First-principles data

Calculations on CuAu-ordered GaCuS2 (temperature: 300) with Boltzmann equation in r2SCAN yield a κl,avg at T = 300 K (r²SCAN) of 12.5 W/m-K, a r2SCAN BTE phonon thermal conductivity κph in the direction of poorest heat conduction at 300 K of 10.80 W/m-K, a κL,max/κL,min at 300 K (r2SCAN, BTE) of 1.24, an average relative linewidth ⟨Γ/ω⟩ at 300 K from the r2SCAN phonon Boltzmann equation of 2.1 % and a wave-like tunneling fraction of the lattice thermal conductivity at 300 K from the Boltzmann transport equation with r2SCAN of 1 %. When GaCuS2 (I-42d) is measured, the thermal conductivity is 9.3 W/(m K) (295 K). Calculations on GaYN2 (space group P3m1) (-0.75% isotropic strain within the (11-20) plane) with mBJ yield an electron band mass of 0.23 m0. With r2SCAN+rVV10, we obtain for LuNaTe2 (space group R-3m) a formation energy of -1.5 eV atom⁻¹. Calculations on Ru2Os4B7H (space group P63/mmc) with time-dependent r2SCAN yield an energy of the dominant peak in the electron energy-loss spectrum from time-dependent DFT of 29.1 eV.